* Pt3Y4 [P4/mmm]: r2SCAN, for the best-conducting or the mean polarisation ħω_p of the lowest plasmon (most conductive polarisation or polarisation average) 11.27 eV
* BaO6PbTi2 [R3m]: optB88-vdW (remark: doubtful: the cell and its end members may not have kept one structure) formation energy referenced to the R3m phases of BaTiO3 and PbTiO3 0.520 meV atom⁻¹
* zinc silicon nitride (ZnSiN2) [R-3m], +0.8% biaxial strain in the (0001) plane: PBEsol v_L (polycrystal) 8.301 km/s, S-wave velocity of the polycrystalline material 4.576 km/s, θ_D from the mean sound velocity 740.0 K
* Cs2NiSe4 [C2/m]: DD-r2SCANH with spin-orbit coupling lowest direct band-to-band transition energy minus band gap in DD-r2SCANH 0.13 eV
* potassium tetrabromomercurate (K2HgBr4) [Fd-3m]: r²SCAN ΔE_f -1.3 eV per atom; vs expt.: K2HgBr4 (phase not stated): formation enthalpy -963.6 kJ/mol
* NbS4Si [C2/m]: r²SCAN density ρ 3.48 g/cm^3, crystal binding energy relative to isolated atoms 4.71 eV per atom, DOS at the Fermi level 0.189 per eV per atom
* bismuth tellurochloride (BiTeCl) [P63mc]: HSE06 computed minimum direct band gap 1.75 eV; vs expt.: band gap 0.77 eV (an absorption edge that doping may raise slightly, at 5 K, by infrared transmission, on thin flakes)
* ordered Sc0.5In0.5N [P-4m2]: PET-MAD-S 1.6 (machine-learned potential) wavenumber of the lowest-lying optical phonon at the Brillouin zone centre (negative if imaginary) 166.6 cm-1
* La2O5Pd2 [P42/m]: r²SCAN atomic volume 14 A^3/atom; vs expt.: volume 14.05 Å³/atom (diffraction)
* Hg3O6U [R-3]: r2SCAN+rVV10 atomic volume 16 A^3/atom
* As2CaZn2 [P-3m1], at 2 GPa: PBEsol directionally averaged hole effective mass (harmonic mean) 0.149 m0
* O13V4W [Pmm2], no spin: r²SCAN ΔE_f -2.4 eV per atom
* GeMoTc2 [Fm-3m]: r²SCAN ρ(300 K) for 8 nm × 8 nm wire from r2SCAN 60.3 μΩ·cm
* Cl6LuY [P312]: r2SCAN0 magnetization M 0.0 μB per atom
* beta-magnesium silicide, -1.5% uniaxial strain along [110]: HSE06 computed lowest direct bandgap 2.558 eV; vs expt.: unstrained Mg2Si (Fm-3m): smallest direct gap 2.17 eV
* AgSb3Zr5 [P63/mcm]: r²SCAN Fermi-level density of states normalized to its average on the fuller side 0.69, fuller-side mean DOS ⟨N(E)⟩ 0.71 per eV per atom
* B2FeRh5Ti2 [P4/mbm], compare: mixture: LDA against the same mixture LDA energy relative to the mixture of competing phases 69 meV atom⁻¹
* CaGaGeH [P3m1]: PBEsol atomic volume 17 A^3/atom; vs expt.: volume 17.90 Å³/atom (diffraction)
* Be16C9U [P63/mmc]: r²SCAN (remark: the magnetic order is undecided) magnetization M 0.1 μB per atom
* Al2As3B2Sb(010) slab [Cm], 7.4 Å film: PBEsol computed electronic band gap 0.4 eV
* TiSiC2 [P3m1], +1% uniaxial strain along [1-100]: PBEsol atomic volume 11 A^3/atom
* fluorite-type cobalt disilicide, -1% biaxial strain in the (001) plane: r²SCAN average DOS within approximately ±0.2 eV of the Fermi level 0.310 states/eV per atom, average Fermi velocity 8.154 10⁵ m/s
* Ag4BaSe2Te [R-3m]: r2SCAN+rVV10 bulk modulus K 54 GPa
* BaIn2Pt2 [I4/mmm]: r2SCAN+rVV10 α_sol (flat surface) 37 %, intermediate principal plasma energy normalized to the largest 1, average C_abs/V of a small sphere in water (λ = 400–700 nm) 23.9 μm² per μm³